formula & space group & system & theory & remark & result & measured \\
\hline
Sr(SCN)2 & C2/m, #12 & - & QSGW & - & E_g^dir (QSGW) 6.94 eV & - \\
RbAu2Br6Cl & Cc & no spin & r2SCAN+rVV10 & - & theoretical minimum direct band gap 0.95 eV & - \\
bismuth gallium oxide BiGaO3 & P4mm, #99 & - & r2SCAN meta-GGA & - & ΔE_f -1.66 eV per atom & - \\
3R-CaSi2 & R-3m, #166 & - & GGA-PBEsol & - & bulk resistivity at room temperature 34.9 μΩ·cm & resistivity 33.2 μΩ cm (3-layer polytype, polycrystal, 273 K) \\
Cs2PdS2 & Immm & - & optB86b-vdW & - & net magnetic moment μ 0.00 μB/atom & - \\
tin oxide SnO & Pmc2_1, #26 & - & optB86b-vdW & - & theoretical energy gap 1.03 eV & SnO (P4/nmm): band gap 0.7 eV \\
Sn3GeO8 & Immm, #71 & +1.5% uniaxial strain along [010] & GGA-PBEsol & - & theoretical energy gap 0.31 eV & - \\
Ba2SO & P4/mmm, #123 & - & DFT-LDA & doubtful: the cell and its end members may not have kept one structure & mixing energy relative to BaS and BaO in the Fm-3m structure 230.0 meV/atom & - \\
In2GaN3 & P-3m1 & - & r2SCAN meta-GGA & - & theoretical energy gap 0.88 eV & - \\
Mg3BPb & Pm-3m, #221 & - & LDA (VWN) & - & theoretical energy gap 0.00 eV & - \\
chromium chloride CrCl2 & Pnnm, #58 & - & r2SCAN+U & - & mass per unit volume 2.90 g/cc & density 2.9 g/cm³ (298 K) \\
nickel iron titanium oxide NiFe4Ti3O12 & P1, #1 & - & r2SCAN+U & - & mass per unit volume 4.95 g/cc & - \\
Bi2Sb2Se3 & R-3m & temperature: 300, doping: 20 & a constant relaxation time in r2SCAN with spin-orbit coupling & - & constant-relaxation-time thermoelectric power for 10²⁰ electrons/cm³ at room temperature -132 uV/K; p-type Seebeck coefficient S (CRTA, p = 10²⁰ cm⁻³, T = 300 K) 105 uV/K & - \\
Na-Cd compound NaCd2 & I4/mmm, #139 & - & r2SCAN meta-GGA & - & mass per unit volume 5.92 g/cc; density of states at the Fermi level 0.35 per eV per atom & - \\
Y-Ir-Ga compound YIr2Ga2 & P4/nmm, #129 & - & GGA-PBE & - & mass per unit volume 11.10 g/cc; formation energy with respect to competing phases -8 meV/atom; cohesive energy 5.53 eV per atom; density of states at the Fermi level 0.45 per eV per atom & - \\
lithium magnesium cadmium antimonide Li2MgCdSb2 & P-4m2, #115 & - & HSE06 hybrid DFT & - & theoretical energy gap 1.59 eV & - \\
palladium beryllium hydride Pd3BeH & P4/mmm, #123 & - & r2SCAN meta-GGA & - & phonon-limited resistivity at room temperature along the most conductive direction (r2SCAN) 13.45 μΩ·cm & - \\
sodium thallium gallium selenide Na2TlGaSe4 & I-4, #82 & - & r2SCAN+rVV10 & - & theoretical minimum direct band gap 1.52 eV & - \\
BOF & P41 & - & r2SCAN0 & - & net magnetic moment μ 0.00 μB/atom & - \\
B1 NaF & - & -2% uniaxial strain along [110] & PBE+D3 & - & average volume per atom 12.5 A^3/atom & unstrained NaF (Fm-3m): volume 12.49 Å³/atom (341 K, diffraction) \\
ScInN2 & I-42d & - & rev-vdW-DF2 & - & average volume per atom 15.3 A^3/atom & - \\
titanium tungsten aluminum carbide TiWAlC & P6_3mc, #186 & - & GGA-PBEsol & - & lowest zone-center optical phonon frequency (negative if imaginary) 70.73 cm^-1; phonon-limited basal-plane resistivity at room temperature 16.37 μΩ·cm; c-axis ρ_e-ph at room temperature 68.92 μΩ·cm; electron-phonon interaction constant lambda 0.320; electronic MFP λ_e (T = 300 K) 7.496 nm & - \\
TiSi5O12 & I-4m2 & - & r2SCAN meta-GGA & - & average volume per atom 21.2 A^3/atom & - \\
zinc niobium vanadium oxide ZnNbVO6 & Cm, #8 & - & r2SCAN meta-GGA & - & net magnetic moment μ 0.00 μB/atom & - \\
PdBiSe & P213 & - & PET-OMAD-S (machine-learned potential) & - & bulk modulus B_0 89 GPa & - \\
KGeBr3 & Cc, #9 & - & r2SCAN+rVV10 & - & ΔE_f -1.15 eV per atom & - \\
NaIrPbH6 & P3m1 & - & r2SCAN meta-GGA & - & high-frequency dielectric constant ε_∞ (r2SCAN) 5.38 & - \\
molybdenum arsenide MoAs & I4_1md, #109 & - & PET-OMAD-S (machine-learned potential) & without LO-TO splitting & highest Γ-point phonon frequency 284 cm^-1 & - \\
Al5PAs3Sb & Imm2 & (010) surface, 8.2 Å film & GGA-PBE & - & mean nearest-neighbour distance 2.454 Å; slab thickness between the outermost nuclei 6.893 Å; shortest nearest-neighbor distance 2.354 Å & - \\
strontium mercury sulfide SrHgS2 & R-3m, #166 & - & r2SCAN meta-GGA & - & mass per unit volume 4.31 g/cc; formation energy with respect to competing phases 68 meV/atom & - \\
calcium magnesium copper phosphide Ca2Mg2CuP3 & P6_3/mmc, #194 & - & DD-r2SCANH with spin-orbit coupling & - & E_g^dir − E_g (DD-r2SCANH) 1.18 eV & - \\
potassium lead chloride K2PbCl6 & P2_1/c, #14 & - & DD-RSH-CAM with spin-orbit coupling & - & theoretical energy gap 5.04 eV & - \\